Pr2GeI2 [P-3m1] by r2SCAN+rVV10 → volume 36 Å^3/atom
PdPtSr<sub>4</sub> [P4/mmm, #123] by r2SCAN → volume 34 Å^3/atom
MoNiP2 [P63/mmc] by r2SCAN+SOC (remark: The undoped crystal's own electrons and holes change the coefficient by 10 μV/K or more up to 10²¹ per cm³ at 300 K, up to 10²¹ at 600 K and up to 10²¹ at 900 K, and the second set's often at heavier doping and lower temperature too. Those values, of which some even have their sign reversed, hang on the overlap, and on giving electrons and holes the same relaxation time. r2SCAN can close a real gap. HSE06 gives these bands no gap) → intrinsic Seebeck coefficient along the a axis at 600 K -11 μV K⁻¹, intrinsic Seebeck coefficient along the a axis at 900 K -18 μV K⁻¹, c-axis Seebeck coefficient α<sub>c</sub> (undoped, T = 600 K) 13 μV K⁻¹, c-axis Seebeck coefficient α<sub>c</sub> (undoped, T = 900 K) 20 μV K⁻¹
rock-salt BrRb [Fm-3m, #225] by MS2 → ΔH<sub>f</sub> -1.8 eV per atom [experiment: formation enthalpy = -394.6 kJ/mol, or -2.045 eV/atom (cubic, 298 K)]
Cl<sub>4</sub>HfZr [Pm, #6] by rVV10 → mixing energy relative to ZrCl<sub>2</sub> and HfCl<sub>2</sub> in the Fmm2 structure -0.011 meV atom⁻¹
beta-Ga<sub>2</sub>O<sub>3</sub> [C2/m, #12], complex formed by Mg at the Ga position and Zn at the Ga position (Mg<sub>Ga</sub>–Zn<sub>Ga</sub>) by HSE06 (remark: the host may rearrange around Mg_Ga–Zn_Ga(+1)) → binding energy ((Mg<sub>Ga</sub>–Zn<sub>Ga</sub>)<sup>+1</sup> from Mg<sub>Ga</sub><sup>0</sup> + Zn<sub>Ga</sub><sup>+1</sup>, energy released on pairing) 0.40 eV
Sc2SnTe [R-3m], temperature: 300 by self-consistent phonons (a learned potential corrected by r2SCAN+rVV10, on DFT's structure as the potential relaxed it when warm) → lowest static phonon frequency in the supercell at 300 K (SCPH, r2SCAN-corrected potential) 48 cm⁻¹, lowest static phonon frequency among unit-cell-doubling modes at 300 K from SCPH using an r²SCAN-corrected interatomic potential 65 cm⁻¹, static SCPH frequency of the lowest zone-center optical mode at 300 K using an r2SCAN-corrected MLIP 108 cm⁻¹, anharmonicity measure σ including zero-point motion at 300 K from SCPH with an r2SCAN-corrected potential 0.20, SCPH atomic volume at 300 K using an r2SCAN-corrected potential 25.73 Å^3/atom, vibrational free energy at 300 K from SCPH with an r2SCAN-corrected potential -31.4 meV atom⁻¹
Mo<sub>5</sub>V [Cmmm, #65] by r2SCAN → unscreened Drude plasma frequency ħω_p 7.28 eV, smallest principal Drude plasma energy ħω_p 7.03 eV, position of the lowest plasmon resonance 11.22 eV, plasmonic FOM (−Re ε/Im ε) at 633 nm 0.02, α<sub>s</sub> (opaque sample) 34 %, visible light transmittance of a 10 nm film 14 %
tetragonal Ca2FeMoO6 [P4/mmm], in the unit cell of Sr2FeMoO6 by r2SCAN (remark: doubtful) → average DOS within approximately ±0.2 eV of the Fermi level 0.196 states/eV per atom, spin polarization ratio near the Fermi energy -73.77 %, maximum local spin moment 4.030 Bohr magnetons [experiment: unstrained Ca2FeMoO6 (P21/c): ordered moment = 4 μB (for Fe, neutron diffraction)]
AlGaN<sub>2</sub> [Pmmn, #59] by HSEsol → calculated direct band gap 3.741 eV
BaPd3As2 [C2/m] by r2SCAN → unscreened Drude plasma frequency ħω_p 2.96 eV, smallest principal Drude plasma energy ħω_p 2.30 eV, position of the lowest plasmon resonance 11.68 eV, plasmonic FOM (−Re ε/Im ε) at 633 nm 0.27, α<sub>s</sub> (opaque sample) 44 %, visible light transmittance of a 10 nm film 40 %
(110) NTiW surface [I4<sub>1</sub>md, #109], 4.5-Å-thick slab by v2-sregTM → average DOS within approximately ±0.2 eV of the Fermi level 0.904 states/eV per atom